First-principles data

r2SCAN run on double perovskite CaSr2TeO6 finished: mean on site force constant (Sr) = 106 N/m, mean on site force constant (Ca) = 177 N/m, mean on site force constant (Te) = 762 N/m, mean on site force constant (O) = 198 N/m
r2SCAN+U run on BaGd2NiO5 (space group Immm) (remark: without scattering by spins) finished: lattice thermal conductivity along a at 300 K by the Boltzmann equation in r2SCAN+U = 3.76 W/(m K), lattice thermal conductivity along b at 300 K by the Boltzmann equation in r2SCAN+U = 2.87 W/(m K), lattice thermal conductivity along c at 300 K by the Boltzmann equation in r2SCAN+U = 2.30 W/(m K), lattice thermal conductivity in its best direction at 300 K by the Boltzmann equation in r2SCAN+U = 3.76 W/(m K), mean lattice thermal conductivity with one isotope of each element at 300 K by the Boltzmann equation in r2SCAN+U = 2.98 W/(m K)
r2SCAN + spin-orbit coupling run on CuGa2AsTe2 (space group I-4m2) (remark: The undoped crystal's own electrons and holes change the coefficient by 10 μV/K or more up to 10¹⁹ per cm³ at 600 K and up to 10¹⁹ at 900 K, and the second set's often at heavier doping and lower temperature too. Those values, of which some even have their sign reversed, hang on the gap, and on giving electrons and holes the same relaxation time. r2SCAN usually makes a gap too narrow. HSE06 gives these bands a gap of 0.77 eV) finished: undoped conductivity over relaxation time (600 K) = 0.14 ×10¹⁸ per Ω m s, undoped conductivity over relaxation time (900 K) = 0.88 ×10¹⁸ per Ω m s
r2SCAN+rVV10 run on Ba3Pd2Sb4 (space group C2/m) finished: field gradient Vzz (Pd) = -6.45 ×10²¹ V/m², field gradient's asymmetry (Pd) = 0.61, quadrupole coupling size (Pd) = 103 MHz, highest NQR line (Pd) = 29.0 MHz
HSE06 + spin-orbit coupling run on In0.75Al0.1875Ga0.0625As/InAlSb (6.25% In) heterojunction grown on In0.875Al0.125As(001) finished: electron barrier from the first layer into the second = 1.05 eV, hole barrier from the first layer into the second = -0.421 eV, computed first layer's gap = 0.651 eV, computed second layer's gap = 1.28 eV
r2SCAN run on LaGa2 (space group P6/mmm) finished: rms displacement at 298 K (La, c) = 0.079 Å, rms displacement at 298 K (La, perpendicular to c) = 0.084 Å, rms displacement at 298 K (Ga, c) = 0.145 Å, rms displacement at 298 K (Ga, perpendicular to c) = 0.078 Å
r2SCAN+rVV10 run on amorphous Al65Si35 oxide (remark: a learned potential made the glass; this method failed its lab check; its conductivities tend to be low) finished: Allen-Feldman thermal conductivity (100 K) = 0.497 W/(m K), Allen-Feldman thermal conductivity (150 K) = 0.755 W/(m K), Allen-Feldman thermal conductivity (200 K) = 0.947 W/(m K), Allen-Feldman thermal conductivity (250 K) = 1.09 W/(m K), Allen-Feldman thermal conductivity (400 K) = 1.33 W/(m K), Allen-Feldman thermal conductivity (500 K) = 1.41 W/(m K)
HSE06 + spin-orbit coupling run on Zn0.8125Mg0.1875S0.1875Se0.8125/GaAs heterojunction grown on Ge(110) finished: hole barrier from the first layer into the second = -1.214 eV, computed first layer's gap = 2.609 eV, computed second layer's gap = 1.306 eV
r2SCAN run on VCrZn4 (space group F-43m) finished: magnetisation = 0.11 T, spin polarisation at Fermi level = -73 %
r2SCAN run on Pd2CaSi (space group Pnma, orthorhombic) finished: absorption of a small sphere in water (400 to 700 nm) = 20 μm²/μm³, absorption of a small sphere in water (700 to 1350 nm) = 7.2 μm²/μm³
r2SCAN run on Nb2CoB2 (space group P4/mbm), (211) surface finished: work function = 4.20 eV
rigid-ion Morse (force field) run on ordered Si0.5Ge0.5O2 (space group Pnc2, orthorhombic) finished: volume = 9.1 Å³ per atom
r2SCAN run on Al2Co2La2C (space group C2/m, monoclinic) finished: mean Bader charge (La) = 1.45 e, mean Bader charge (Co) = -1.40 e, mean Bader charge (Al) = 0.58 e, mean Bader charge (C) = -1.25 e
PBE0 run on cubic lithium sulfide finished: formation energy = -1.47 eV per atom; vs lab value: formation enthalpy = -441.4 kJ/mol (298.15 K)
r2SCAN run on Cu4YP2 (space group P4_2/mnm, tetragonal) finished: wavelength (dip in reflectance) = 600 nm, reflectance (dip in reflectance) = 39 %
DD-RSH-CAM run on TlCsO2 (space group R3m, rhombohedral) finished: computed smallest direct gap = 2.862 eV
SG4 run on Ga2Hf2La (space group I4/mmm, tetragonal) finished: density of states within about 0.2 eV of the Fermi level = 1.140 states/eV per atom
r2SCAN run on Pd4SrAs2 (space group Cmmm, orthorhombic) finished: wavelength (dip in reflectance) = 510 nm, reflectance (dip in reflectance) = 42 %
r2SCAN+D3(BJ) run on Al2CuAgSe4 (space group I-42m, tetragonal), (100) surface, slab thickness = 11.2 Å (remark: doubtful: it includes the strain energy of another functional's geometry) finished: surface energy = 1.13 J/m²
r2SCAN shifted to the HSE06 gap run on IrCaAsO6 (space group P-31c, trigonal) finished: refractive index at long wavelengths = 2.83, electronic permittivity = 7.98, birefringence at long wavelengths = 1.060, birefringence at 589 nm = 1.752, onset of direct absorption at 1 per μm = 1.43 eV
HSE06 run on SnKSb (space group P6_3mc, hexagonal) finished: volume = 36.9 Å³ per atom; vs lab value: volume = 35.89 Å³/atom (diffraction)
r2SCAN run on Gd6TeO12 (space group R-3, rhombohedral) finished: hole mass (in the ab plane) = 4.3 m_e, hole mass (along c) = 11 m_e
r2SCAN run on ZrPd6Te (space group P4/mmm) finished: absorption of a small sphere in water (400 to 700 nm) = 12 μm²/μm³, absorption of a small sphere in water (700 to 1350 nm) = 6.0 μm²/μm³
PBEsol run on Zn5HgS4Te2 (space group Cm, monoclinic) finished: elastic Debye temperature = 254.1 K
HSE06 run on Mo3Nb2Ti (space group Amm2, orthorhombic) finished: computed band gap = 0.00 eV
AMSET without the carriers' screening of phonons (r2SCAN's bands fitted to HSE06's, with spin-orbit coupling) run on aluminum antimonide (space group P6_3mc, hexagonal) finished: mobility of electrons at 900 K by AMSET = 92 cm²/(V s), peak power factor with electrons at 900 K by AMSET = 118.4 μW/(cm K²), Seebeck coefficient with 10¹⁹ electrons per cm³ at 900 K by AMSET = -497 μV/K, peak figure of merit with electrons at 900 K for an assumed lattice = 3.12, mobility of electrons at 900 K by AMSET along the second-best axis = 116 cm²/(V s), rate at which polar phonons scatter electrons in the pure crystal at 900 K = 34.8 per ps
Boltzmann equation in PET-OMat, on a structure that the potential relaxed and DFT didn't run on VEr2O5 (space group Pnma, orthorhombic), temperature: 300 (remark: without scattering by spins) finished: lattice thermal conductivity along b at 300 K by the Boltzmann equation in a learned potential = 7.34 W/(m K), lattice thermal conductivity along c at 300 K by the Boltzmann equation in a learned potential = 5.04 W/(m K)
EV93 run on AgNCO (space group Cmcm, orthorhombic), (010) biaxial strain, ε = +1.6% finished: computed smallest direct gap = 2.533 eV
r2SCAN run on a-Si-Ba-O-N (cation ratio Si:Ba = 64:36, N/(N+O) = 0.49) (remark: a learned potential made the glass) finished: static dielectric constant = 10.984
r2SCAN+rVV10 run on CoB(001) grown on LuVO4(110) finished: shortest distance across = 1.43 Å, interface dipole = -0.08 eV
r2SCAN run on Sn2InNi3 (space group P6/mmm, hexagonal), (0001) biaxial strain, ε = -3% finished: lowest optical phonon at the zone centre (negative if imaginary) = 80.51 cm⁻¹
r2SCAN+U run on CuNi2GeO6 (space group R3) finished: log moment slope with log volume = 0.66, hydrostatic bulk modulus = 208 GPa